We ran DFT (PBE) on CaCoH3 (Pm-3m) and found that its calculated Eg (direct) is 1.01 eV.
When PbYCl5 (P2_1/c) is calculated with r2SCAN+rVV10, the theoretical density is 4.15 g/cc, the E_hull (compound itself excluded from the hull) is 14 meV/atom and the cohesive energy is 4.16 eV/atom.
We ran r2SCAN+rVV10 on EuBrCl (P4/nmm) and found that its cell volume per atom is 29.8 A^3/atom.
When Y3MgN (Pm-3m) is calculated with DFT (r2SCAN), the theoretical density is 4.36 g/cc, the E_hull (compound itself excluded from the hull) is 2 meV/atom and the density of states at the Fermi level is 0.79 per eV per atom.
When Mg3Hf3Pd2 (P4/mmm) is calculated with DFT (PBEsol), the total magnetic moment per atom is 0.00 μB per atom.
When ordered Mg2Sn0.5Ge0.5 (P4/mmm) is calculated with PW91 (remark: doubtful: it includes the strain energy of another functional's geometry), the enthalpy of mixing ΔH_mix from the Fm-3m end members Mg2Ge and Mg2Sn is 15.50 meV/atom.
We ran DFT (r2SCAN) on vacancy-ordered double perovskite cesium hafnium bromide and found that its r2SCAN electronic dielectric constant is 3.31.
When NbPS (Immm) is calculated with DFT (PBE), the theoretical density is 5.27 g/cc, the E_hull (compound itself excluded from the hull) is 58 meV/atom, the cohesive energy is 5.36 eV/atom and the density of states at the Fermi level is 0.64 per eV per atom. As measured, NbPS (Immm) has a density of 5.29 g/cm³ (powder).
When PdAu2I2Cl2 (P-1) is calculated with r2SCAN+rVV10, the total magnetic moment per atom is 0.00 μB per atom.
We ran DFT (PBE) on MgFeTi2O6 (R3) and found that its calculated bandgap energy is 0.00 eV.
We ran r2SCAN+U on LiNiInF6 (P321) (remark: the magnetic order is undecided) and found that its total magnetic moment per atom is 0.07 μB per atom.
When Ni3GeH (Pm-3m) is calculated with DFT (r2SCAN) (remark: the magnetic order is undecided), the total magnetic moment per atom is 0.04 μB per atom.
We ran PBE0@PBE on β-cristobalite silica (I-42d) (+2% [001] uniaxial strain) and found that its calculated bandgap energy is 8.34 eV. As measured, unstrained SiO2 (phase not stated) has a band gap of 9.0 eV (indirect).
We ran DFT (PBEsol) on AlSb (aluminum antimonide) (F-43m) (at 2 GPa) (remark: doubtful) and found that its mean linear expansion coefficient α at 300 K is 2.191 ppm/°C. Experiment gives AlSb (sphalerite, F-43m) at ambient pressure a linear thermal expansion coefficient of 4.2 10⁻⁶/K (300 K).
When LuNbCS (R3m) is calculated with DFT (PBE), the theoretical density is 8.63 g/cc, the E_hull (compound itself excluded from the hull) is 113 meV/atom, the cohesive energy is 6.60 eV/atom and the density of states at the Fermi level is 0.06 per eV per atom.
When SmAuS2 (R-3m) is calculated with DFT (r2SCAN), the theoretical density is 6.01 g/cc and the E_hull (compound itself excluded from the hull) is 75 meV/atom.
When RaAgTeF (P4/nmm) is calculated with r2SCAN+rVV10, the E_hull (compound itself excluded from the hull) is -56 meV/atom.
When L12-ordered PtFe3 is calculated with DFT (PBEsol), the Debye temperature from elastic constants is 323.1 K.
We ran r2SCAN+U on HgV2O6 (I4/mmm) and found that its theoretical density is 2.33 g/cc and its E_hull (compound itself excluded from the hull) is 92 meV/atom.
We ran PBE0@PBE on ilmenite-type magnesium metasilicate and found that its calculated lowest direct bandgap is 8.823 eV. In experiments on MgSiO3 (enstatite, Pbca), the band gap is 8.8 eV (300 K, normal-incidence specular reflectance).
We ran DFT (r2SCAN) on LaRh3B (Pm-3m) and found that its DOS near EF (about ±0.2 eV) is 0.717 states/eV per atom.
We ran PET-OMat-S (machine-learned potential) on hexagonal gallium nitride (+0.8% (11-20) biaxial strain) and found that its strain energy Es is 1.740 meV/atom and its ⟨σ∥⟩ (tension positive) is 2.977 GPa.
We ran DFT (r2SCAN) on NaScSi2O6 (Pbcn) and found that its total magnetic moment per atom is 0.00 μB per atom.
When CsSnBr3 (P4/mbm) is calculated with DFT (r2SCAN), the total magnetic moment per atom is 0.00 μB per atom.
We ran DFT (PBEsol) on InBP2 (R3m) and found that its C33 is 242.6 GPa, its C44 is 41.30 GPa, its Poisson's ratio from the Hill-averaged bulk and shear moduli is 0.287, its calculated Vickers hardness (empirical relation) is 6.447 GPa, its longitudinal wave speed cL in a polycrystal is 5.730 km/s and its S-wave velocity of the polycrystalline material is 3.129 km/s.
We ran HSE06+D3 on YCuTe2 (P2/m) and found that its calculated bandgap energy is 0.51 eV. As measured, YCuTe2 (low-temperature trigonal, P-3m1) has a band gap of 0.6 eV (ceramic).
We ran rev-vdW-DF2 on Th2SbP2 (P4/nmm) and found that its formation energy from the elements is -1.25 eV/atom.
We ran DFT (PBE) on Sc2IrHg (Fm-3m) and found that its theoretical density is 10.49 g/cc, its E_hull (compound itself excluded from the hull) is 84 meV/atom, its cohesive energy is 4.58 eV/atom and its density of states at the Fermi level is 0.59 per eV per atom.
When rock-salt tin telluride is calculated with DFT (PBE), the cell volume per atom is 32.8 A^3/atom. Experiment gives SnTe (Fm-3m) a volume of 31.45 Å³/atom (diffraction).
When RbLiO (Pnma) is calculated with DFT (r2SCAN), the cell volume per atom is 16.9 A^3/atom. In the lab, it shows a volume of 17.11 Å³/atom (diffraction).
We ran B3LYP on ordered In0.5Al0.5N (P3m1) (in the GaAlN2 lattice) and found that its calculated bandgap energy is 2.40 eV. When In0.5Al0.5N (alloy, wurtzite, P63mc) is measured, the optical gap is 2.56 eV (film, sputtered on sapphire, degenerate n-type 10^20-10^21 cm-3, Burstein-Moss shifted).
When FeTaO4 (P21/c) is calculated with r2SCAN+rVV10, the theoretical density is 7.55 g/cc, the E_hull (compound itself excluded from the hull) is 25 meV/atom and the cohesive energy is 6.64 eV/atom.